Within optB88-vdW, Al<sub>3</sub>GaN<sub>2</sub>Sb<sub>2</sub> (P3m1) is found to have a volume of 18.8 Å³/atom.

Sr2AuUS5 (Cmc21) was studied in r2SCAN, where its volume equals 24.2 Å³/atom.

B<sub>2</sub>GaN<sub>2</sub>P (I-4m2) (at a pressure of 9 GPa) was studied in PBEsol, where its volume equals 9.2 Å³/atom.

Within r²SCAN+rVV10, Fr2LiBiBr6 (Fm-3m) is found to have a volume of 34.4 Å³/atom.

Within PBEsol, BiIn (P2/m) (SL with (m, n) = (3, 3)) is found to have a volume of 29.1 Å³/atom. As measured, BiIn (P4/nmm) has a volume of 29.88 Å³/atom (diffraction).

Within r2SCAN, Se<sub>3</sub>SiZr<sub>3</sub> (I4<sub>1</sub>32) is found to have a volume of 22.4 Å³/atom.

GeNi<sub>5</sub> (C2/m) was studied in BEEF-vdW, where its volume equals 11.4 Å³/atom.

Au<sub>2</sub>Y (I4/mmm) was studied in r²SCAN+D3, where its volume equals 20.5 Å³/atom.

Within r2SCAN, Co<sub>2</sub>Ga<sub>3</sub>Y<sub>2</sub> (C2/m) is found to have a volume of 17.5 Å³/atom.

antiperovskite AlCLa<sub>3</sub> was studied in HSEsol, where its volume equals 27.8 Å³/atom.

AlCaCl<sub>5</sub> (C2/c) was studied in r²SCAN+rVV10, where its volume equals 29.0 Å³/atom.

Within r2SCAN, BaCaSe<sub>4</sub>Sr<sub>2</sub> (P2/m) (-2% axial strain in the [100] direction) is found to have a volume of 30.9 Å³/atom.